- Sn$_{4}$Cu$_{4}$Y$_{3}$ (Immm): DFT-r2SCAN cell volume per atom 20.6 A^3/atom
- cesium hexafluorostannate (Cs$_{2}$SnF$_{6}$) (P$\bar{3}$m1): HSEsol cell volume per atom 18.9 A^3/atom
- PdCs$_{2}$P$_{2}$ (Cmcm): r2SCAN+rVV10 cell volume per atom 31.1 A^3/atom
- GaAlGeO5 (C2/m): DFT-HSE06 cell volume per atom 11.0 A^3/atom
- TaNaN$_{2}$ (R$\bar{3}$m): DFT-r2SCAN cell volume per atom 12.0 A^3/atom
- PtMnLa$_{2}$O$_{6}$ (R$\bar{3}$): DFT-r2SCAN cell volume per atom 12.7 A^3/atom
- BeOs$_{3}$GdB (P6$_{3}$/mmc): DFT-r2SCAN cell volume per atom 13.9 A^3/atom
- TiCsF$_{5}$ (Immm): DFT-r2SCAN cell volume per atom 17.2 A^3/atom
- Mg3Hf2Zr (P-3m1): DFT-PBEsol cell volume per atom 22.1 A^3/atom
- Os$_{11}$Ni$_{2}$Nb$_{5}$ (Cmmm): DFT-r2SCAN cell volume per atom 14.6 A^3/atom
- Ru$_{2}$BaSb$_{2}$ (I4/mmm): DFT-r2SCAN cell volume per atom 24.6 A^3/atom
- 2H-silver: WC cell volume per atom 16.7 A^3/atom; vs experiment: volume 17.81 Å³/atom (diffraction)
- Sn$_{5}$Sb$_{4}$Te$_{3}$ (P$\bar{3}$m1): r2SCAN+rVV10 cell volume per atom 29.9 A^3/atom
- Be$_{2}$Co$_{2}$Ce (I4/mmm): DFT-PBE cell volume per atom 13.2 A^3/atom
- stannous fluoride (SnF$_{2}$) (Ama2): DFT-r2SCAN cell volume per atom 18.1 A^3/atom; vs experiment: SnF2 (P212121): volume 18.11 Å³/atom (diffraction)
- dysprosium aluminate perovskite: DFT-PBE cell volume per atom 10.4 A^3/atom
- Ag$_{3}$LiBr$_{4}$ (Pm$\bar{3}$m): PET-OMAD-S (machine-learned potential) cell volume per atom 22.5 A^3/atom
- ordered Cd$_{0.5}$Zn$_{0.5}$Se (R3m): PET-OMAD-S (machine-learned potential) cell volume per atom 25.2 A^3/atom
- CdCsBS$_{3}$ (Aem2): DFT-r2SCAN cell volume per atom 28.3 A^3/atom
- divanadium carbide (V$_{2}$C) (P$\bar{3}$m1): PET-OMAD-S (machine-learned potential) cell volume per atom 10.6 A^3/atom; vs experiment: V2C (Pbcn): volume 10.99 Å³/atom (diffraction)
- Al$_{2}$BAs$_{3}$ (P3m1): DFT (LDA) cell volume per atom 19.3 A^3/atom
- Bi$_{3}$Ba$_{4}$ (I$\bar{4}$3d): r2SCAN+rVV10 cell volume per atom 42.5 A^3/atom; vs experiment: volume 41.94 Å³/atom (diffraction)
- Ba2Fe2O5 (I4/mmm): r2SCAN+U cell volume per atom 14.6 A^3/atom
- calcite-type gallium borate (R$\bar{3}$c): DFT-PBEsol cell volume per atom 8.6 A^3/atom; vs experiment: volume 8.53 Å³/atom (100 K, diffraction)